Experimental results

According to lab measurements, FeSi (cubic FeSi-type, P213, Z = 4) has a unit cell volume of 90.23 Å³. According to lab measurements, Ho2In (P63/mmc, Z = 2, powder) has a unit cell volume of 163.2 Å³. According to lab measurements, ErBRh3 (Pm-3m, 5 atoms per cell, diffraction) has a unit cell volume of 71.68 Å³. According to lab measurements, SnI2O6F2 (P21, Z = 2, 293 K, diffraction) has a unit cell volume of 326.1 Å³. According to lab measurements, SeO2 (C47 type, P42/mbc, Z = 8) has a unit cell volume of 354.6 Å³. According to lab measurements, TbMg2 (P63/mmc, 12 atoms per cell, diffraction) has a unit cell volume of 315.1 Å³. In the laboratory, Nd3InC (Pm-3m, Z = 1, diffraction) shows a unit cell volume of 130.1 Å³. According to lab measurements, KNa4GeAs3 (Pnma, 36 atoms per cell, diffraction) has a unit cell volume of 960.9 Å³. According to lab measurements, Rb (Pnma, 4 atoms per cell, diffraction) has a unit cell volume of 329.7 Å³. According to lab measurements, BiI3 (P-3, Z = 6, diffraction) has a unit cell volume of 1007 Å³. In the laboratory, MnBi (NiAs type, P63/mmc, 4 atoms per cell) shows a unit cell volume of 95.55 Å³. In the laboratory, Co9S8 (Fm-3m, Z = 4) shows a unit cell volume of 978.3 Å³.